Crystal, Symmetry, Case, Theory, Volume [Å³ per atom], measured
InP, P63/mmc, at 2 GPa, PET-OMat-S (machine-learned potential), 21.1, InP (F-43m) at ambient pressure: volume 25.03 Å³/atom (diffraction)
GaAlFe6Si4, No. 139, -, hybrid DFT (HSE06), 10.4, -
GaLaTe3, No. 2, -, r²SCAN+rVV10, 31.5, -
MnCr2VO6, P1, -, r²SCAN+U, 10.1, -
AgMg6La2, No. 12, -, DFT (r2SCAN), 26.0, -
La6Ga2C, P21/c, -, DFT (r2SCAN), 29.8, -
Ga9Pd2Mg3, No. 71, -, DFT (r2SCAN), 17.0, -
Mo3CsSe3, No. 176, -, r²SCAN+rVV10, 25.4, -